We ran r2SCAN+U on Fe₉Ti₃O₁₆ (space group Pnnm, No. 58) and found that its energy above hull is 13 meV/atom and its density is 4.84 g/cm³.

We ran r²SCAN on BeAs2 (space group P21/c) (at 300 K) and found that its cubic forces at classical thermal displacements percent of harmonic is 14, its four phonon percent of heat carrying phonons scattering is 6 and its tunnelling percent of conductivity is 0.00.

We ran r2SCAN with HSE06 band edges on a crystalline Ru₃Ti/HfO₂ gate stack, with 7 O/nm² at the interface (remark: a learned potential made the glass; doubtful) and found that its hole barrier is 3.064 eV.

When La₄PtZn₃ (space group P4/mmm, No. 123) is calculated with r²SCAN, the reflectance (450 nm) is 58 %, the reflectance (550 nm) is 60 %, the reflectance (633 nm) is 59 % and the reflectance (650 nm) is 59 %.

We ran HSE on Ba2MgPd3As4 (space group P-4m2) and found that its theoretical band gap is 0.0 eV.

When bazirite (BaZrSi₃O₉) is calculated with r²SCAN, the mean electron mass is 2.10 m_e.

We ran r2SCAN+SOC on Hg incorporated on the Ga sublattice (12-fold site) in Ca₃Zn₂Ga₉ (space group C2/m, No. 12) (1/18 substitution) and found that its density of states within about 0.4 eV of the Fermi level is 0.306 states/eV per atom.

When wurtzite ZnSe (space group P63mc) is calculated with HSE, the theoretical widest gap near the Fermi level is 2.430 eV and the theoretical gap between filled and empty levels is 2.430 eV. In experiments on it, the band gap is 2.79 eV (single crystal, 295 K, photoconductivity maximum).

When C₁₂H₁₆Cd₅Cl₂N₂₈O₂ (space group P1̄, No. 2) is calculated with HSE, the theoretical band gap is 4.6 eV.

We ran r²SCAN on the LaPt₄In (111) surface (space group F4̄3m, No. 216) (La-terminated, with Pt beneath) and found that its work function is 3.3 eV.

We ran r2SCAN with the coupling to phonons on Zr₆PtPb (space group Pm3̄, No. 200) and found that its Sommerfeld coefficient γ in r2SCAN is 42.82 mJ/(mol K²).

When interstitial Sb in Ca2Sb2O7 (space group Imma) is calculated with HSE (remark: further charges may be stable), the transition level above valence band (+1/0) is 3.76 eV and the transition level below conduction band (+1/0) is 0.02 eV.

We ran r2SCAN+rVV10 on SmAsTe (space group Pnma, No. 62) and found that its band centre from the valence band top (filled shells, Te 5s) is -11.14 eV, its electrons per atom (filled shells, Te 5p) is 4.4 and its band centre from the valence band top (filled shells, Te 5p) is -2.67 eV.

When a freestanding sheet of VSe₂ (space group P6₃/mmc, No. 194) (number of layers: 1) is calculated with HSE06+D3(BJ) (remark: doubtful: the cells may be in different spin or electronic states, so their differences needn't come from the stated change), the density of states within about 0.2 eV of the Fermi level is 0.251 states/eV per atom, the spin polarisation near the Fermi level is 82.90 % and the largest spin moment on one atom is 1.302 μB.

We ran r2SCAN+U on MgMn₂Si₄O₁₂ (space group C2, No. 5) and found that its Curie temperature is 12 K, its mean field temperature is 20 K, its Curie Weiss temperature is 2.6 K and its magnon bandwidth is 5.0 meV.

When AgSbSe₂ (space group I4₁/amd, No. 141) is calculated with r²SCAN, the states at the Fermi level per eV per atom of its element (Ag 4d) is 0.047, the states at the Fermi level per eV per atom of its element (Sb 5s) is 0.016, the states at the Fermi level per eV per atom of its element (Sb 5p) is 0.15 and the states at the Fermi level per eV per atom of its element (Se 4p) is 0.088.

When A15 Nb₃Te is calculated with r²SCAN, the energy of formation is -0.2 eV/atom.

We ran r2SCAN+rVV10 on C₄H₈Li₂O₈ (space group P1̄, No. 2) and found that its hole density of states mass is 9.7 m_e, its effective density of valence states at 300 K is 7.5e+20 per cm³ and its distance to the next valence band is 0.09 eV.

We ran r²SCAN on Sr₂Zn₃InAl₄ (space group P4̄m2, No. 115) and found that its interband ε2 (0.5 eV) is 32, its interband ε2 (0.75 eV) is 22, its interband ε2 (1 eV) is 14, its interband ε2 (1.25 eV) is 13, its interband ε2 (1.5 eV) is 20 and its interband ε2 (2 eV) is 26.

When CuAgHgSnSe2Te2 (space group C2) (-0.8% biaxial strain in the (010) plane) is calculated with r²SCAN, the density of states within about 0.2 eV of the Fermi level is 0.080 states/eV per atom, the energy relative to the unstrained cell is 0.523 meV/atom and the mean in-plane stress, positive in tension is -0.368 GPa.

We ran r2SCAN+rVV10 on K₂UAsS₅ (space group Cmc2₁, No. 36) and found that its mean Bader charge (K) is 0.83 e, its mean Bader charge (U) is 2.14 e, its mean Bader charge (As) is 0.89 e and its mean Bader charge (S) is -0.94 e.

When VCr2Ge (space group Ama2) is calculated with r²SCAN, the elastic constant (C11) is 320 GPa, the elastic constant (C12) is 29.1 GPa, the elastic constant (C13) is 25.4 GPa, the elastic constant (C22) is 271 GPa, the elastic constant (C23) is 45.8 GPa and the elastic constant (C33) is 283 GPa.

We ran r²SCAN on Sc₂AgAu₃ (space group P4mm, No. 99) and found that its mean interband ε2 from 800 to 2500 nm is 11.

We ran r2SCAN+rVV10 on Tl₂SeBr₂Cl₄ (space group I4/mmm, No. 139) and found that its electrons per atom (filled shells, Tl 6s) is 2.0, its band centre from the valence band top (filled shells, Tl 6s) is -3.13 eV, its electrons per atom (filled shells, Tl 6p) is 0.7, its electrons per atom (filled shells, Se 4p) is 3.1, its electrons per atom (filled shells, Br 4p) is 5.2 and its band centre from the valence band top (filled shells, Br 4p) is -1.49 eV.